Task: estimate the r2SCAN+rVV10 result for Ba<sub>2</sub>PdTiO<sub>5</sub> (P4/mmm, #123).
Answer: cell volume per atom 14 Å³ per atom

Q: What does DFT-r2SCAN give for LiCmTi2O6 (Pmc21)?
A: The cell volume per atom is 11 Å³ per atom.

Task: estimate the PET-MAD-S 1.6 (machine-learned potential) result for AuCu3 (P4/nmm).
Answer: cell volume per atom 13 Å³ per atom
Experimentally, AuCu3 (Pm-3m) has a volume of 13.08 Å³/atom (diffraction).

Q: What does DFT-r2SCAN give for Re<sub>2</sub>Al (I4/mmm, #139)?
A: The cell volume per atom is 14 Å³ per atom.

Q: What does DFT-r2SCAN give for LiCu2PSe4 (I-4)?
A: The cell volume per atom is 21 Å³ per atom.

Q: What does r2SCAN+rVV10 give for BaAgScTe<sub>3</sub> (Cmcm, #63)?
A: The cell volume per atom is 30 Å³ per atom.

Task: estimate the DFT-r2SCAN result for TaMo<sub>2</sub> (Cmcm, #63).
Answer: cell volume per atom 16 Å³ per atom

Task: estimate the r2SCAN+rVV10 result for MgMnN<sub>2</sub> (R-3m, #166).
Answer: cell volume per atom 9 Å³ per atom